Computed values

Formula; Space group; System; Method; Remark; Result; measured
Pm-3m TiRe(110) on R-3 MnTiO3(10-14); -; -; r2SCAN+rVV10; -; "shortest distance across 2.05 Å; interface dipole 0.70 eV"; -
Cs3Li2I5; Imm2; -; r2SCAN+rVV10; -; "energy above hull 1 meV/atom; cohesive energy 2.91 eV/atom; density 4.26 g/cm³; formation energy with spin-orbit coupling -1.613 eV/atom"; -
Ba2As6O11; P1; -; r2SCAN shifted to the HSE06 gap; -; "refractive index at long wavelengths 1.91; electronic permittivity 3.66; refractive index at 589 nm 1.96; birefringence at long wavelengths 0.085; birefringence at 589 nm 0.094; Abbe number 28"; -
SrTa2N4; #63; -; r2SCAN + spin-orbit coupling; The undoped crystal's own electrons and holes change the coefficient by 10 μV/K or more up to 10¹⁸ per cm³ at 600 K and up to 10¹⁹ at 900 K, and the second set's often at heavier doping and lower temperature too. Those values, of which some even have their sign reversed, hang on the gap, and on giving electrons and holes the same relaxation time. r2SCAN usually makes a gap too narrow. HSE06 gives these bands a gap of 1.15 eV; "undoped Seebeck coefficient (a, 300 K) -592 μV/K; undoped Seebeck coefficient (a, 600 K) -370 μV/K; undoped Seebeck coefficient (a, 900 K) -273 μV/K; undoped Seebeck coefficient (b, 300 K) -586 μV/K; undoped Seebeck coefficient (b, 600 K) -338 μV/K; undoped Seebeck coefficient (b, 900 K) -245 μV/K"; -
TaW2Mo3; I4/mmm; -; PBEsol; -; "elastic constant C33 495.8 GPa; elastic constant C44 113.4 GPa; Poisson's ratio (Hill average) 0.299; longitudinal speed of sound in a polycrystal 5.589 km/s; transverse speed of sound in a polycrystal 2.992 km/s; elastic Debye temperature 396.8 K"; -
AlPO4; P6422; -; DD-RSH-CAM; -; calculated band gap 10.87 eV; AlPO4 (phase not stated): optical gap 8.1 eV
Mg15BeW8O40; #8; -; r2SCANh; -; magnetic moment 0.00 μB/atom; -
Y2S3; Pnma; -; r2SCAN; -; formation energy -2.39 eV/atom; Y2S3 (P21/m): formation enthalpy -2.446 eV/atom (298 K)
Ge2Sb2Se5; #164; holes; r2SCAN + spin-orbit coupling; The undoped crystal's own electrons and holes change the coefficient by 10 μV/K or more up to 10²⁰ per cm³ at 300 K, up to 10²⁰ at 600 K and up to 10²⁰ at 900 K, and the second set's often at heavier doping and lower temperature too. Those values, of which some even have their sign reversed, hang on the overlap, and on giving electrons and holes the same relaxation time. r2SCAN can close a real gap. HSE06 gives these bands no gap; "Seebeck coefficient at 300 K (doping 1e+18 per cm³) -2 μV/K; Seebeck coefficient at 300 K (doping 1e+19 per cm³) 4 μV/K; Seebeck coefficient at 300 K (doping 1e+20 per cm³) 48 μV/K; Seebeck coefficient at 300 K (doping 1e+21 per cm³) 12 μV/K"; -
CdZnSn2As4; #82; at a temperature of 300 K; r2SCAN+rVV10; -; "frequency below which heat is carried in 100 nm grains (50%) 46 cm-1; frequency below which heat is carried in 100 nm grains (90%) 111 cm-1"; -
Ir2Si; #225; -; RPA@r2SCAN; -; formation energy -0.39 eV/atom; -
SrGa4O7; #15; -; r2SCAN; -; volume 14.2 Å³/atom; volume 14.11 Å³/atom (diffraction)
Li8N2Se; #109; Se_N; DD-RSH-CAM; -; "transition level above valence band (+1/0) 3.72 eV; transition level below conduction band (+1/0) 0.01 eV"; -
NaGe2O2(AsO4); #15; -; r2SCAN shifted to the HSE06 gap; -; "refractive index at 589 nm (along b) 1.80; refractive index at 589 nm (at 26° from a) 1.82; refractive index at 589 nm (at 43° from c) 1.95"; -
Nd3Au3Bi4; #220; (211) slab, Bi termination above Nd and, on the other side, Nd termination above Bi; r2SCAN+rVV10; -; "mean surface energy 1.07 J/m²; mean tensile surface stress averaged over directions 0.9 N/m"; -
Ca5N2Se2; #12; -; r2SCAN; -; "electron density of states mass 0.36 m_e; effective density of conduction states at 300 K 5.5e+18 per cm³; distance to the next conduction band 1.03 eV; hole mass 0.99 m_e; hole density of states mass 1.5 m_e; effective density of valence states at 300 K 4.6e+19 per cm³"; -